* Sc5MgAl4 (P4/mmm): r²SCAN Sc 3d PDOS per atom integrated over occupied states 2.0, Sc 3d-band center vs. EF (occupied states) -1.64 eV, Al 3p PDOS per atom integrated over occupied states 2.4, Al 3p-band center vs. EF (occupied states) -2.62 eV
* Rb2SnBr5Cl (I4mm): r2SCAN+rVV10 hole effective mass mh* in the (001) plane 0.95 mₑ, hole effective mass along [001] 13 mₑ
* TiTa3 (P4/mmm): r²SCAN optical absorption per unit volume of a small spherical particle in water between 400 and 700 nm 19 μm²/μm³, optical absorption per unit volume of a small spherical particle in water between 700 and 1350 nm 3.6 μm²/μm³
* Na2Sn(C2O4)2 (C2/c): r²SCAN frequency of the most intense IR-active phonon 1677 cm-1, infrared intensity IIR of the strongest IR-active phonon 1935 km/mol, total infrared intensity 7624 km/mol, maximum polar-mode LO frequency ωLO 1737 cm-1
* tetragonal Y3Rh5Ga2 (P4/mbm, #127): r²SCAN elongation ratio of the Wulff shape 1, flatness of the equilibrium crystal habit 1.021, average surface energy γ_avg of the Wulff particle 1.52 J/m², formation energy of a 5 nm nanoparticle -0.658 eV/atom, equilibrium morphology sphericity 0.96
* Sc6Pd5Bi (Immm): r²SCAN spectral position of the reflectivity minimum 470 nm, reflectivity at the dip wavelength 29 %
* tetragonal Mn2FeAl3 (P4/mmm, #123): r²SCAN unscreened plasma energy of the conduction electrons 3.80 eV, lowest volume plasmon energy Ep 18.05 eV, Q_LSP (−ε′/ε″) at 633 nm 0.08, solar absorptance of an opaque sample 43 %, T_lum (film thickness 10 nm) 25 %, spectral extent of optical hyperbolicity 0.00 eV
* monoclinic Tl2ReCl4F2 (C2/m, #12): r2SCAN+rVV10 energy separation to the next valence band of the same spin 0.01 eV
* monoclinic Hg2As3P (P21, #4), temperature: 300: r²SCAN largest principal value of the r2SCAN BTE lattice thermal conductivity tensor at 300 K 0.92 W m⁻¹ K⁻¹, average lattice thermal conductivity κL at 300 K without isotope scattering (Boltzmann transport equation, r2SCAN) 0.73 W m⁻¹ K⁻¹, four-phonon scattering fraction for heat-carrying modes at 300 K from the Boltzmann transport equation with r2SCAN 26.4 %, mean free path above which phonons carry half of the heat at 300 K (Boltzmann transport, r²SCAN) 50.9 nm, κph,a (300 K, r2SCAN BTE) 0.57 W m⁻¹ K⁻¹, r2SCAN lattice thermal conductivity κL in the b direction at 300 K from the phonon Boltzmann equation 0.92 W m⁻¹ K⁻¹
* Nb2GaC(0001)/InSb(111)B, fit 3: r2SCAN+rVV10 (remark: this method failed a lab check: work of separation) work of separation per unit area 3.39 J/m²
* orthorhombic Mg2Sn3 (Imma, #74): r²SCAN mean atomic volume 25.5 Å^3/atom
* C13H15Cl2NO2 (P-1): r2SCAN+rVV10 45 component of the elastic stiffness tensor in Voigt notation 1.2 GPa, 46 component of the elastic stiffness tensor in Voigt notation 0.2 GPa, 56 component of the elastic stiffness tensor in Voigt notation 2.7 GPa
* P63/mmc AgAlO2(10-10) on R-3m RbSmS2(10-14): r2SCAN+rVV10 work of separation per unit area 0.82 J/m², minimum interfacial distance 2.31 angstrom, interface dipole (ID) 0.79 eV
* trigonal TaW4Mo (P-3m1, #164): rMS-RPBEl density of electronic states g(E) within roughly 0.2 eV on either side of the Fermi level 0.373 states/eV per atom
* tetragonal LaPtGe (I41md, #109): r²SCAN bulk modulus B0 108 GPa [lab value: bulk modulus 144 GPa (tetragonal, non-centrosymmetric ordered alpha-ThSi2 type, 300 K, high-pressure synchrotron powder XRD)]
* orthorhombic Mg2Ag5Sn2 (Amm2, #38): r²SCAN Vzz at the Mg nucleus -0.34 ×10²¹ V/m², Mg-site field-gradient asymmetry parameter 0.94, size of the Mg NMR quadrupolar coupling CQ 1.64 MHz, frequency of the uppermost Mg NQR line 0.437 MHz
* crystalline W3ZrN4 on amorphous HfO2 with 2 O/nm² between them: r2SCAN with HSE06 band edges (remark: a learned potential made the glass; doubtful) Schottky barrier Φp 2.836 eV
* hexagonal BN(0001) grown on CaZn2As2(0001): r2SCAN+rVV10 with HSE06 band edges VBO (film − the substrate) -2.41 eV, CBO (film − the substrate) 1.89 eV
* Y2Zr3Zn2 (R3m): r²SCAN modulus of rigidity 39.5 GPa, elastic modulus (E) 101 GPa, Poisson ratio (ν) 0.28, density 6.04 g cm⁻³, bulk modulus 76.3 GPa, universal anisotropy 0.50
* YMgGaS4 (Imma): r²SCAN electron effective mass mn* (density of states) 0.23 mₑ, effective DOS Nc (T = 300 K) 2.8e+18 cm⁻³, spacing of the two lowest CBs 1.28 eV, mh* 1.1 mₑ, hole DOS mass mdh 1.8 mₑ, valence band effective density of states Nv at 300 K 6.3e+19 cm⁻³
* orthorhombic Rb2CuCl3 (Pnma, #62), hole transport: HSE06 with spin–orbit coupling (remark: The holes are so heavy that they may hop rather than move in bands, which the calculation assumes) S at carrier concentration 1e+18 cm⁻³ and T = 300 K 761 μV K⁻¹, S at carrier concentration 1e+19 cm⁻³ and T = 300 K 563 μV K⁻¹, S at carrier concentration 1e+20 cm⁻³ and T = 300 K 364 μV K⁻¹, S at carrier concentration 1e+21 cm⁻³ and T = 300 K 159 μV K⁻¹
* rhombohedral MoS2(0001)/Ag2ZnSiS4(010): r2SCAN+rVV10 work of separation per unit area 0.29 J/m², minimum interfacial distance 3.14 angstrom, interface dipole (ID) -0.03 eV
* cubic MgCd3Se4(110) slab (P-43m, #215), outermost layer Cd2Se2, subsurface MgCdSe2, from the bulk band edges: HSE06 surface electron affinity (EA) 4.50 eV
* melt-quenched amorphous 57.5In2O3–42.5SnO2 (mol%): r2SCAN+rVV10 (remark: a learned potential made the glass) constant-volume specific heat (harmonic approximation, 100 K) 0.162 kJ/(kg K), constant-volume specific heat (harmonic approximation, 150 K) 0.236 kJ/(kg K), constant-volume specific heat (harmonic approximation, 200 K) 0.292 kJ/(kg K), constant-volume specific heat (harmonic approximation, 250 K) 0.333 kJ/(kg K), constant-volume specific heat (harmonic approximation, 300 K) 0.363 kJ/(kg K), constant-volume specific heat (harmonic approximation, 400 K) 0.399 kJ/(kg K)
* CaAu2F8 (I422): r²SCAN 11 component of the elastic stiffness tensor in Voigt notation 51.4 GPa, 12 component of the elastic stiffness tensor in Voigt notation 31.4 GPa, 13 component of the elastic stiffness tensor in Voigt notation 30.2 GPa, 33 component of the elastic stiffness tensor in Voigt notation 73.5 GPa, 44 component of the elastic stiffness tensor in Voigt notation 22.4 GPa, 66 component of the elastic stiffness tensor in Voigt notation 23.0 GPa
* orthorhombic MgGaAlO4 (Imma, #74): r²SCAN avg. Bader charge (Mg) 1.75 e, avg. Bader charge (Ga) 1.94 e, avg. Bader charge (Al) 2.59 e, avg. Bader charge (O) -1.57 e
* triclinic C6H14N2O2Si (P-1, #2): r2SCAN+rVV10 electron mass 9° off the [10−1] direction 1.7 mₑ, electron mass 12° off the [1−10] direction 2.1 mₑ, electron mass 16° off the [111] direction 4.2 mₑ
* monoclinic K3Bi2(PO4)3 (C2/c, #15): r2SCAN shifted to the HSE06 gap n(0) 1.79, ε_inf 3.21, 589 nm refractive index 1.82, long-wavelength birefringence 0.016, refractive-index anisotropy at 589 nm 0.017, Abbe value 39
* AlF3(01-12)/SnO2(100): r2SCAN+rVV10 work of separation per unit area 1.35 J/m², minimum interfacial distance 1.95 angstrom, interface dipole (ID) 2.04 eV
* trigonal CoAs2O6 (P-31m, #162): r2SCAN+U Pugh ratio (K/G) 1.96, longitudinal sound velocity 7.08 km/s, S-wave velocity VS 3.90 km/s, average elastic wave velocity vm 4.35 km/s, Debye temperature 603 K, minimum phonon thermal conductivity 1.8 W m⁻¹ K⁻¹
* melt-quenched amorphous Ge32Sb27Se41: r2SCAN+rVV10 (remark: a learned potential made the glass; its conductivities tend to be high) κ_min (Cahill-Pohl, 300 K) 0.33 W m⁻¹ K⁻¹, Cahill-Pohl minimum thermal conductivity at high temperature 0.34 W m⁻¹ K⁻¹, P-wave velocity VP 2.69 km/s, shear wave velocity 1.50 km/s
* triclinic C32H40N2O4 (P1, #1): HSE06 calculated minimum direct energy gap 3.85 eV, calculated electronic band gap Eg with SOC included 3.85 eV